## ZrCuGa2 (space group P4/mmm), (100) surface, ending in CuGa over ZrGa and, on the other side, ending in ZrGa over CuGa
DFT (r2SCAN) results
mean surface energy: 1.64 J/m²
mean tensile surface stress averaged over directions: 1.6 N/m

## Fm-3m NaCl(100) on P42/ncm AuBr(001)
r2SCAN+rVV10 with HSE06 band edges results
valence offset (film less substrate): -1.57 eV
conduction offset (film less substrate): 2.62 eV

## KSnAs (space group P63mc)
r2SCAN and r2SCAN+rVV10 results
remark: signs depend on the cell's orientation
ions' part of the Pockels coefficient (r33): -1.32 pm/V
ions' part of the Pockels coefficient (r51): 0.60 pm/V
ions' part of the Pockels coefficient (r13): -0.46 pm/V

## LiAs3O8 (space group No. 15), start: r²SCAN
G0W0 from r2SCAN results
least direct gap by G0W0 from r2SCAN: 3.92 eV
excess of the least direct gap over the band gap by G0W0 from r2SCAN: 0.00 eV

## Tm2NpN4 (thulium neptunium nitride) (space group No. 55)
hybrid DFT (HSE06) results
remark: 4f levels left out
theoretical band gap: 2.17 eV

## SrMg2PtGe (space group I4mm)
DFT (r2SCAN) results
elastic constant (C11): 105 GPa
elastic constant (C12): 25.8 GPa
elastic constant (C13): 50.5 GPa
elastic constant (C33): 107 GPa
elastic constant (C44): 26.7 GPa
elastic constant (C66): 31.2 GPa

## Ca2W3O8 (space group Cm), at 600 K
r2SCAN+U results
cubic forces at classical thermal displacements percent of harmonic: 18
four phonon percent of heat carrying phonons scattering: 6
tunnelling percent of conductivity: 7

## α-iron disilicide
PBEsol+SOC results
density of states within about 0.4 eV of the Fermi level: 0.407 states/eV per atom

## RbBa2USe5 (rubidium barium uranium selenide) (space group No. 71)
r2SCAN+rVV10 results
magnetic moment: 0.00 μB per atom

## Y2BiSbS6 (space group No. 6)
DFT (r2SCAN) results
volume: 23.8 Å³ per atom

## TlInS2-III (space group P63/mmc)
r2SCAN + SOC results
remark: The undoped crystal's own electrons and holes change the coefficient by 10 μV/K or more up to 10¹⁸ per cm³ at 600 K and up to 10¹⁹ at 900 K, and the second set's often at heavier doping and lower temperature too. Those values hang on the gap, and on giving electrons and holes the same relaxation time. r2SCAN usually makes a gap too narrow. HSE06 gives these bands a gap of 0.82 eV
undoped Seebeck coefficient with scattering by density of states (300 K): -480 μV/K
undoped Seebeck coefficient with scattering by density of states (600 K): -256 μV/K
undoped Seebeck coefficient with scattering by density of states (900 K): -186 μV/K

## CoGa2Al6 intermetallic (space group No. 189), (10-10) face, d_slab = 17.8 Å
DFT (r2SCAN) results
mean distance to the nearest neighbour: 2.485 Å
distance between the film's outermost nuclei: 16.09 Å
shortest distance between two atoms: 2.394 Å

## InAlTeO6 (space group P-31c)
hybrid DFT (HSE06) results
theoretical band gap: 3.94 eV

## MnNi2Li intermetallic (space group No. 225)
WC results
theoretical band gap: 0.00 eV

## TeO3 (tellurium(VI) oxide) (space group No. 52)
PET-OMAD-S (machine-learned potential) results
volume: 13.9 Å³ per atom
lab value: TeO3 (R-3c): volume 11.35 Å³/atom (diffraction)

## Cs3BaMg2Br9 (cesium barium magnesium bromide) (space group No. 164)
r2SCAN+rVV10 results
quadrupole coupling size (Mg): 0.343 MHz
highest NQR line (Mg): 0.103 MHz

## Mg2Cd3S3Se2 (space group No. 160)
BLYP results
lowest optical phonon at the zone centre (negative if imaginary): 27.56 cm⁻¹

## Ca2Au2Sn3 (space group C2/m)
DFT (r2SCAN) results
states at the Fermi level per eV per atom of its element (Ca 3d): 0.41
states at the Fermi level per eV per atom of its element (Au 5d): 0.10
states at the Fermi level per eV per atom of its element (Sn 5s): 0.080
states at the Fermi level per eV per atom of its element (Sn 5p): 0.50

## Zr4As3P (space group P-3m1)
DFT (r2SCAN) results
interband ε2 (0.5 eV): 48
interband ε2 (0.75 eV): 40
interband ε2 (1 eV): 34
interband ε2 (1.25 eV): 29
interband ε2 (1.5 eV): 24
interband ε2 (2 eV): 18

## Ba2Ca2Au4As3P (space group Cm)
PET-OMAD-S (machine-learned potential) results
shear modulus (Hill average): 35.33 GPa
Young's modulus (Hill average): 89.62 GPa
highest zone-centre vibration of the computed cell: 265.6 cm⁻¹
energy of mixing from BaCaAu2As2 and BaCaAu2P2 in the P-3m1 structure: 2.552 meV/atom
Poisson's ratio (Hill average): 0.268
longitudinal speed of sound in a polycrystal: 3.694 km/s

## AlAsO4 (aluminum orthoarsenate) (space group No. 152)
DFT (r2SCAN) results
mean phonon frequency (Al): 473 cm-1
mean phonon frequency (As): 339 cm-1
mean phonon frequency (O): 495 cm-1

## BaSb (barium antimonide) (space group No. 189), hole carriers
r2SCAN + SOC results
remark: The undoped crystal's own electrons and holes change the coefficient by 10 μV/K or more up to 10¹⁹ per cm³ at 600 K and up to 10²⁰ at 900 K, and the second set's often at heavier doping and lower temperature too. Those values, of which some even have their sign reversed, hang on the gap, and on giving electrons and holes the same relaxation time. r2SCAN usually makes a gap too narrow. HSE06 gives these bands a gap of 0.50 eV
Seebeck coefficient at 300 K (doping 1e+18 per cm³): 422 μV/K
Seebeck coefficient at 300 K (doping 1e+19 per cm³): 239 μV/K
Seebeck coefficient at 300 K (doping 1e+20 per cm³): 87 μV/K

## (NO)(PF6) (nitrosyl hexafluorophosphate) (space group No. 2)
r2SCAN+rVV10 results
magnetic moment: 0.00 μB per atom

## Pd5Si (palladium silicide) (space group No. 8)
DFT (r2SCAN) results
shear modulus: 41.6 GPa
Young's modulus: 115 GPa
Poisson ratio: 0.38
density: 10.6 g/cm³
hydrostatic bulk modulus: 158 GPa
universal anisotropy index: 1.8
lab value: Pd5Si (monoclinic, P21): density 10.76 g/cm³ (calculated from X-ray cell)